SevenNet-0 (machine-learned potential) predicts that cubic Pb6SnO8 (#225) has a bulk modulus B0 of 82 GPa. r²SCAN predicts that tetragonal Ba3Y2F12 (#127) has a V/N of 16 Å³ per atom. LAK predicts that α-MnMoO4 has a spin contribution to the Mn magnetic moment of 4.13 Bohr magnetons. r²SCAN gives Ti3NbSb (P-1) a shear modulus of 52.6 GPa, an E of 138 GPa, a ν of 0.31, a theoretical density of 6.61 g cm⁻³, a bulk modulus −V(∂P/∂V) of 123 GPa and an elastic anisotropy (universal index) of 1.2. r²SCAN gives delafossite YCuO2 (#166) a theoretical density of 5.00 g cm⁻³, a formation energy ΔEcp relative to the most competing phases of 21 meV atom⁻¹ and an E_coh per atom of 6.02 eV atom⁻¹. r²SCAN+rVV10 predicts that rhombohedral Y3MgIn4Te8 (#166) has a mean interband ε″ (800–2500 nm) of 2.5. PBEsol predicts that chalcostibite CuSbS2 (#62) (uniaxial strain ∥ [010]: -1.2%) has a computed smallest valence-to-conduction band gap at the same k-point of 1.043 eV. Experiment gives unstrained CuSbS2 (orthorhombic chalcostibite, Pnma) a smallest direct gap of 1.41 eV (powder, UV-VIS-NIR diffuse reflectance). PBEsol gives trigonal Cu2ZrP2 (#164) an elastic modulus C33 of 243.2 GPa, an elastic modulus C44 of 47.66 GPa, a polycrystalline Poisson's ratio ν (Hill average) of 0.310, a polycrystalline longitudinal sound velocity of 6.095 km s⁻¹, a polycrystalline transverse sound velocity of 3.199 km s⁻¹ and a Debye temperature derived from elastic moduli of 431.5 K. r²SCAN+rVV10 shifted to the HSE06 gap predicts that tetragonal Mg2AuGaSe4 (#121) has a n(E ⊥ c) at 589 nm of 2.88 and an index of refraction along c at a wavelength of 589 nm of 2.69. r²SCAN gives rhombohedral DyGa3 (#166) a hyperbolic window width of 0.00 eV and a mean interband ε″ (800–2500 nm) of 61. HISS gives a Mo atom occupying a Ge lattice site (Mo_Ge) in tetragonal Zr3GeO8 (#121) (substituted fraction x = 1/4) (remark: doubtful) a computed widest gap in the density of states around EF of 4.282 eV. rev-vdW-DF2 predicts that monoclinic SrClI (#12) (fixed CaClI cell) (remark: doubtful) has a hole effective mass (harmonic mean over directions) of 0.981 m0. SCAN+rVV10 predicts that rutile SnO2 (#136) has a me* of 0.21 m0. In the lab, it shows an electron mass of 0.3 m_e (density-of-states). the Boltzmann equation for a metal (r²SCAN, scaled by Ziman's formula, with PBEsol's spin-orbit correction) predicts that tetragonal AcMg2Si2 (#123) (spin-orbit: if heavy) has a r2SCAN Ziman electron-phonon resistivity at 77 K, SOC-corrected where applicable of 2.68 micro-ohm cm. PBEsol gives monoclinic Fe2Pt5Ni3 (#12) (uniaxial strain ∥ [010]: -2%) a density of states within about 0.2 eV of the Fermi energy of 1.018 states/eV per atom, a spin polarization near the Fermi level of -33.67 %, a max. atomic spin moment ms of 2.934 Bohr magnetons, a strain energy Es of 2.187 meV atom⁻¹ and a stress along the uniaxial loading direction (positive for tension) of -2.606 GPa. rev-vdW-DF2 gives K2Mg(CO3)2 (R-3m) an isotropic shear modulus of 26.5 GPa, a Young's modulus of a randomly oriented polycrystal of 69.6 GPa, an aggregate Poisson's ratio of 0.312, an elastic modulus C11 of 172 GPa, an elastic modulus C12 of 53.9 GPa and an elastic modulus C13 of 29.8 GPa. r²SCAN+rVV10 gives a sheet of TiCo2Se3 (P21/m) (2 layers) an energy of cleavage of 0.3 J/m2. r²SCAN predicts that orthorhombic Sr2Pd3P3 (#71) has a formation energy per atom of -1.0 eV atom⁻¹. r²SCAN+rVV10 with HSE06 band edges gives orthorhombic Ba2TiS4 (#62) an n-type doping limit below the CBM of 0.32 eV. r²SCAN+U predicts that rhombohedral ZnCo3O7 (#148) (evaluated at temperature T = 600 K) has a κL of 9.6 W/m-K, an isotopically pure lattice thermal conductivity of 9.7 W/m-K, a κph with boundary scattering for 100 nm grains of 6.6 W/m-K, a lattice thermal diffusivity of 2.6 mm²/s, a ρc_v of 3.69 MJ/(m³ K) and a specific-heat-weighted anharmonic phonon linewidth in percent of frequency of 1.9. r²SCAN gives orthorhombic Eu(SO4)F (#62) a saturation magnetization of 0.72 T. r²SCAN predicts that hexagonal Hf5AuSb3 (#193) has a volume-specific absorption cross-section σ_abs/V of a small sphere in H₂O (400–700 nm) of 15 μm²/μm³ and a volume-specific absorption cross-section σ_abs/V of a small sphere in H₂O (700–1350 nm) of 4.9 μm²/μm³. r²SCAN+rVV10 gives cubic Fe(110) deposited on rhombohedral B6P(0001), fit 3 (remark: this method failed a lab check: work of separation) a work of separation W_sep of 4.21 J/m2. r²SCAN+rVV10 gives P63/mmc Ta2GaC(0001) on P63/mmc CaIn2P2(0001) (remark: this method failed a lab check: work of separation) a work of separation W_sep of 2.71 J/m2.